{"compound": "CoPt4", "space_group": "I4/mmm", "method": "r2SCAN", "volume [Å³/atom]": 14.5}
{"compound": "TlCr(SO4)2", "space_group": "No. 147", "method": "r2SCAN+U", "volume [Å³/atom]": 13.9}
{"compound": "CoSn(PO4)2", "space_group": "P21/m", "method": "r2SCAN+U", "volume [Å³/atom]": 11.9}
{"compound": "SrMnF4", "space_group": "No. 88", "method": "r2SCAN+U", "volume [Å³/atom]": 14.7}
{"compound": "Mo3B2", "space_group": "No. 127", "method": "AM05", "volume [Å³/atom]": 11.1}
{"compound": "Cu2ScTe3", "space_group": "No. 12", "method": "r2SCAN+rVV10", "volume [Å³/atom]": 24.6}
{"compound": "Fe3GaSi2", "space_group": "No. 191", "system": "under biaxial strain of -1.6% in the (0001) plane", "method": "r2SCAN", "volume [Å³/atom]": 13.2}
{"compound": "Cs2Na2ZnAs2", "space_group": "No. 166", "method": "r2SCAN+rVV10", "volume [Å³/atom]": 35.8}
{"compound": "Pd9InPb2", "space_group": "No. 164", "method": "PBEsol", "volume [Å³/atom]": 16.2}
{"compound": "HoNiC2", "space_group": "Amm2", "method": "r2SCAN", "volume [Å³/atom]": 11.9, "measured": "volume 11.90 Å³/atom (diffraction)"}
{"compound": "Nb2VN3", "space_group": "No. 8", "method": "r2SCAN", "volume [Å³/atom]": 10.0}
{"compound": "VTeSe", "space_group": "No. 10", "method": "rVV10", "volume [Å³/atom]": 23.7}
{"compound": "Ga3AlPAs3", "space_group": "No. 25", "system": "under biaxial strain of +0.5% in the (001) plane", "method": "r2SCAN+D4", "volume [Å³/atom]": 22.0}
{"compound": "LaPdGa", "space_group": "No. 187", "method": "SCAN+rVV10", "volume [Å³/atom]": 22.5}
{"compound": "LaAgMgSe3", "space_group": "No. 62", "method": "r2SCAN+rVV10", "volume [Å³/atom]": 23.7}
{"compound": "Mg4Ti3VN8", "space_group": "R-3m", "method": "PBEsol", "volume [Å³/atom]": 9.5}
{"compound": "W2Rh5Ir", "space_group": "Amm2", "method": "r2SCAN", "volume [Å³/atom]": 14.1}
{"compound": "Ti2NbPt", "space_group": "No. 225", "method": "PBEsol", "volume [Å³/atom]": 15.5}
{"compound": "Al3As2Sb", "space_group": "No. 156", "system": "under biaxial strain of +2% in the (0001) plane", "method": "PBEsol", "volume [Å³/atom]": 25.7}
{"compound": "InGaAs2", "space_group": "P3m1", "system": "+1.6% biaxial strain in the (10-10) plane", "method": "PBEsol", "volume [Å³/atom]": 26.0}
{"compound": "Bi3CoO7", "space_group": "Ama2", "method": "r2SCAN+U", "volume [Å³/atom]": 13.2}
{"compound": "Sr8GeBi5", "space_group": "No. 82", "method": "r2SCAN+rVV10", "volume [Å³/atom]": 36.3}
{"compound": "Pb2TiO4", "space_group": "I4/mmm", "system": "at 6 GPa", "method": "TM", "volume [Å³/atom]": 13.5}
{"compound": "Ge2Sn2SSe3", "space_group": "No. 25", "method": "HISS", "volume [Å³/atom]": 25.0}